Calculated properties

Task: estimate the r2SCAN+rVV10 result for tetragonal EuAcS2 (europium actinium sulfide) in #123.
Answer: energy above the ground-state hull 12 meV/atom, cohesive energy (E_coh) 5.50 eV/atom, electronic DOS g(E_F) 0.31 per eV per atom, band-structure Sommerfeld coefficient γ_band 2.96 mJ/(mol K²), crystallographic density D_x 6.89 g/cm3 and formation energy per atom including spin-orbit coupling -2.396 eV/atom

Task: estimate the r²SCAN result for hexagonal HfTiP2 (hafnium titanium phosphide) in #186.
Answer: energy above the ground-state hull 5 meV/atom, cohesive energy (E_coh) 5.83 eV/atom, electronic DOS g(E_F) 0.34 per eV per atom, band-structure Sommerfeld coefficient γ_band 3.16 mJ/(mol K²), crystallographic density D_x 7.15 g/cm3 and formation energy per atom including spin-orbit coupling -1.370 eV/atom

Task: estimate the r²SCAN result for NbO2 in P-1.
Answer: energy above the ground-state hull 89 meV/atom, cohesive energy (E_coh) 6.74 eV/atom, electronic DOS g(E_F) 0.23 per eV per atom, band-structure Sommerfeld coefficient γ_band 1.65 mJ/(mol K²) and crystallographic density D_x 5.42 g/cm3
Experiment gives NbO2 (tetragonal, I41/a) a cohesive energy of 6.9272 eV per atom (0 K) and a density of 5.9 g/cm³ (theoretical density).

Q: What does r²SCAN give for orthorhombic Ca2Ir5B4 (calcium iridium boride) in #69?
A: The energy above the ground-state hull is 10 meV/atom, the cohesive energy (E_coh) is 6.58 eV/atom, the electronic DOS g(E_F) is 0.36 per eV per atom, the band-structure Sommerfeld coefficient γ_band is 9.3 mJ/(mol K²), the crystallographic density D_x is 11.84 g/cm3 and the formation energy per atom including spin-orbit coupling is -0.692 eV/atom.

Q: What does r2SCAN+rVV10 give for orthorhombic NH4InI3 in #25?
A: The energy above the ground-state hull is 44 meV/atom, the cohesive energy (E_coh) is 2.83 eV/atom, the electronic DOS g(E_F) is 0.11 per eV per atom, the band-structure Sommerfeld coefficient γ_band is 2.43 mJ/(mol K²), the crystallographic density D_x is 3.89 g/cm3 and the formation energy per atom including spin-orbit coupling is -0.478 eV/atom.

Task: estimate the r²SCAN result for orthorhombic intermetallic CoRu4Ir in #38.
Answer: energy above the ground-state hull 87 meV/atom, cohesive energy (E_coh) 6.12 eV/atom, electronic DOS g(E_F) 0.85 per eV per atom, band-structure Sommerfeld coefficient γ_band 11.94 mJ/(mol K²), crystallographic density D_x 13.71 g/cm3 and formation energy per atom including spin-orbit coupling 0.045 eV/atom

Task: estimate the r²SCAN result for cubic Ba2CeRhO6 (barium cerium rhodium oxide) in #225.
Answer: energy above the ground-state hull 0.0 meV/atom, cohesive energy (E_coh) 5.72 eV/atom, electronic DOS g(E_F) 0.42 per eV per atom, band-structure Sommerfeld coefficient γ_band 10.0 mJ/(mol K²) and crystallographic density D_x 6.86 g/cm3

Q: What does r²SCAN give for trigonal YMgCo2Ge2 (yttrium magnesium cobalt germanide) in #164?
A: The energy above the ground-state hull is 75 meV/atom, the cohesive energy (E_coh) is 4.26 eV/atom, the electronic DOS g(E_F) is 0.49 per eV per atom, the band-structure Sommerfeld coefficient γ_band is 6.96 mJ/(mol K²) and the crystallographic density D_x is 6.42 g/cm3.

Task: estimate the r²SCAN result for Cu2InSe2S in Cc.
Answer: energy above the ground-state hull 2 meV/atom, cohesive energy (E_coh) 3.51 eV/atom, electronic DOS g(E_F) 0.49 per eV per atom, band-structure Sommerfeld coefficient γ_band 6.90 mJ/(mol K²) and crystallographic density D_x 5.47 g/cm3

Q: What does r²SCAN give for YIr3Si2 in Imma?
A: The energy above the ground-state hull is 31 meV/atom, the cohesive energy (E_coh) is 6.85 eV/atom, the electronic DOS g(E_F) is 0.23 per eV per atom, the band-structure Sommerfeld coefficient γ_band is 3.24 mJ/(mol K²), the crystallographic density D_x is 12.51 g/cm3 and the formation energy per atom including spin-orbit coupling is -1.019 eV/atom.

Task: estimate the r²SCAN result for tetragonal La2NiPt3Sb4 (lanthanum nickel platinum antimonide) in #115.
Answer: energy above the ground-state hull 54 meV/atom, cohesive energy (E_coh) 4.88 eV/atom, electronic DOS g(E_F) 0.32 per eV per atom, band-structure Sommerfeld coefficient γ_band 7.5 mJ/(mol K²), crystallographic density D_x 10.4 g/cm3 and formation energy per atom including spin-orbit coupling -0.888 eV/atom

Q: What does r²SCAN give for monoclinic intermetallic HfGa4Al in #11?
A: The energy above the ground-state hull is 121 meV/atom, the cohesive energy (E_coh) is 3.73 eV/atom, the electronic DOS g(E_F) is 0.30 per eV per atom, the band-structure Sommerfeld coefficient γ_band is 4.26 mJ/(mol K²), the crystallographic density D_x is 7.74 g/cm3 and the formation energy per atom including spin-orbit coupling is -0.175 eV/atom.

Task: estimate the r²SCAN result for orthorhombic intermetallic Y6Ru2In in #71.
Answer: energy above the ground-state hull 4 meV/atom, cohesive energy (E_coh) 4.81 eV/atom, electronic DOS g(E_F) 0.86 per eV per atom, band-structure Sommerfeld coefficient γ_band 18.18 mJ/(mol K²) and crystallographic density D_x 5.99 g/cm3

Q: What does r²SCAN give for orthorhombic intermetallic Ba2PdZn5 in #63?
A: The energy above the ground-state hull is 88 meV/atom, the cohesive energy (E_coh) is 2.22 eV/atom, the electronic DOS g(E_F) is 0.41 per eV per atom, the band-structure Sommerfeld coefficient γ_band is 7.68 mJ/(mol K²) and the crystallographic density D_x is 6.36 g/cm3.

Task: estimate the r2SCAN+rVV10 result for orthorhombic NiTa4Te4 (nickel tantalum telluride) in #55.
Answer: energy above the ground-state hull 0.0 meV/atom, cohesive energy (E_coh) 5.75 eV/atom, electronic DOS g(E_F) 0.74 per eV per atom, band-structure Sommerfeld coefficient γ_band 15.75 mJ/(mol K²), crystallographic density D_x 9.28 g/cm3 and formation energy per atom including spin-orbit coupling -0.388 eV/atom

Q: What does r2SCAN+rVV10 give for FeCrTe4 in P2/m?
A: The energy above the ground-state hull is 32 meV/atom, the cohesive energy (E_coh) is 3.33 eV/atom, the electronic DOS g(E_F) is 0.40 per eV per atom, the band-structure Sommerfeld coefficient γ_band is 5.64 mJ/(mol K²), the crystallographic density D_x is 6.71 g/cm3 and the formation energy per atom including spin-orbit coupling is -0.215 eV/atom.

Q: What does r²SCAN give for rhombohedral intermetallic La3Co7Zn2 in #166?
A: The energy above the ground-state hull is 108 meV/atom, the cohesive energy (E_coh) is 4.01 eV/atom, the electronic DOS g(E_F) is 0.61 per eV per atom, the band-structure Sommerfeld coefficient γ_band is 17.4 mJ/(mol K²) and the crystallographic density D_x is 8.08 g/cm3.

Task: estimate the r²SCAN result for orthorhombic intermetallic Ni5Rh6Cu in #71.
Answer: energy above the ground-state hull 56 meV/atom, cohesive energy (E_coh) 4.93 eV/atom, electronic DOS g(E_F) 1.06 per eV per atom, band-structure Sommerfeld coefficient γ_band 30.1 mJ/(mol K²) and crystallographic density D_x 10.77 g/cm3

Task: estimate the r²SCAN result for monoclinic LiTa2H6 (lithium tantalum hydride) in #12.
Answer: energy above the ground-state hull 0.0 meV/atom, cohesive energy (E_coh) 3.74 eV/atom, electronic DOS g(E_F) 0.27 per eV per atom, band-structure Sommerfeld coefficient γ_band 5.67 mJ/(mol K²), crystallographic density D_x 9.06 g/cm3 and formation energy per atom including spin-orbit coupling -0.240 eV/atom

Task: estimate the r2SCAN+rVV10 result for monoclinic Ag3InCl7 (silver indium chloride) in #8.
Answer: energy above the ground-state hull 66 meV/atom, cohesive energy (E_coh) 2.82 eV/atom, electronic DOS g(E_F) 0.38 per eV per atom, band-structure Sommerfeld coefficient γ_band 9.9 mJ/(mol K²) and crystallographic density D_x 4.10 g/cm3

Task: estimate the r²SCAN result for CoIrPd in I4mm.
Answer: energy above the ground-state hull 97 meV/atom, cohesive energy (E_coh) 5.23 eV/atom, electronic DOS g(E_F) 0.75 per eV per atom, band-structure Sommerfeld coefficient γ_band 5.31 mJ/(mol K²), crystallographic density D_x 14.56 g/cm3 and formation energy per atom including spin-orbit coupling 0.079 eV/atom

Task: estimate the r²SCAN result for orthorhombic intermetallic Y4InGa3 in #25.
Answer: energy above the ground-state hull 18 meV/atom, cohesive energy (E_coh) 4.14 eV/atom, electronic DOS g(E_F) 0.55 per eV per atom, band-structure Sommerfeld coefficient γ_band 10.32 mJ/(mol K²) and crystallographic density D_x 5.64 g/cm3

Q: What does r2SCAN+rVV10 give for CsOsP in P4/nmm?
A: The energy above the ground-state hull is 0.0 meV/atom, the cohesive energy (E_coh) is 4.74 eV/atom, the electronic DOS g(E_F) is 0.38 per eV per atom, the band-structure Sommerfeld coefficient γ_band is 2.70 mJ/(mol K²), the crystallographic density D_x is 6.06 g/cm3 and the formation energy per atom including spin-orbit coupling is -0.421 eV/atom.

Task: estimate the r²SCAN result for orthorhombic intermetallic CaCu3In2 in #63.
Answer: energy above the ground-state hull 159 meV/atom, cohesive energy (E_coh) 3.23 eV/atom, electronic DOS g(E_F) 0.41 per eV per atom, band-structure Sommerfeld coefficient γ_band 5.76 mJ/(mol K²) and crystallographic density D_x 6.60 g/cm3

Q: What does r²SCAN give for Sr2RhTiO6 in Fm-3m?
A: The energy above the ground-state hull is 0.0 meV/atom, the cohesive energy (E_coh) is 5.74 eV/atom, the electronic DOS g(E_F) is 0.28 per eV per atom, the band-structure Sommerfeld coefficient γ_band is 6.6 mJ/(mol K²) and the crystallographic density D_x is 5.86 g/cm3.

Task: estimate the r²SCAN result for hexagonal Al3CuIrNiZr3 in #174.
Answer: energy above the ground-state hull 3 meV/atom, cohesive energy (E_coh) 5.58 eV/atom, electronic DOS g(E_F) 0.30 per eV per atom, band-structure Sommerfeld coefficient γ_band 6.30 mJ/(mol K²), crystallographic density D_x 7.44 g/cm3 and formation energy per atom including spin-orbit coupling -0.744 eV/atom

Q: What does r²SCAN give for hexagonal intermetallic EuHgSn in #186?
A: The energy above the ground-state hull is 0.0 meV/atom, the cohesive energy (E_coh) is 2.62 eV/atom, the electronic DOS g(E_F) is 0.14 per eV per atom, the band-structure Sommerfeld coefficient γ_band is 0.96 mJ/(mol K²), the crystallographic density D_x is 9.43 g/cm3 and the formation energy per atom including spin-orbit coupling is -0.690 eV/atom.

Task: estimate the r²SCAN result for orthorhombic intermetallic Y2FeRhAl4 in #38.
Answer: energy above the ground-state hull 72 meV/atom, cohesive energy (E_coh) 4.69 eV/atom, electronic DOS g(E_F) 0.65 per eV per atom, band-structure Sommerfeld coefficient γ_band 12.24 mJ/(mol K²) and crystallographic density D_x 4.95 g/cm3

Q: What does r²SCAN give for Hf2Rh in Fd-3m?
A: The energy above the ground-state hull is 0.0 meV/atom, the cohesive energy (E_coh) is 6.69 eV/atom, the electronic DOS g(E_F) is 0.81 per eV per atom, the band-structure Sommerfeld coefficient γ_band is 5.70 mJ/(mol K²), the crystallographic density D_x is 13.12 g/cm3 and the formation energy per atom including spin-orbit coupling is -0.645 eV/atom.
Measurements on it find a Sommerfeld coefficient of 8.16 mJ/(mol K²) (Ti2Ni type, as-cast, low-temperature specific heat) and a formation enthalpy of -201 kJ/mol.

Task: estimate the r²SCAN result for hexagonal InZr4C2P in #187.
Answer: energy above the ground-state hull 51 meV/atom, cohesive energy (E_coh) 6.50 eV/atom, electronic DOS g(E_F) 0.38 per eV per atom, band-structure Sommerfeld coefficient γ_band 7.20 mJ/(mol K²) and crystallographic density D_x 6.47 g/cm3

Q: What does r²SCAN give for Sc6IrIn5 in Immm?
A: The energy above the ground-state hull is 47 meV/atom, the cohesive energy (E_coh) is 4.21 eV/atom, the electronic DOS g(E_F) is 0.64 per eV per atom, the band-structure Sommerfeld coefficient γ_band is 18.2 mJ/(mol K²), the crystallographic density D_x is 6.74 g/cm3 and the formation energy per atom including spin-orbit coupling is -0.607 eV/atom.

Q: What does r²SCAN give for G-phase Ni16Sc6Si7?
A: The energy above the ground-state hull is 0.0 meV/atom, the cohesive energy (E_coh) is 5.29 eV/atom, the electronic DOS g(E_F) is 0.66 per eV per atom, the band-structure Sommerfeld coefficient γ_band is 45.0 mJ/(mol K²) and the crystallographic density D_x is 6.38 g/cm3.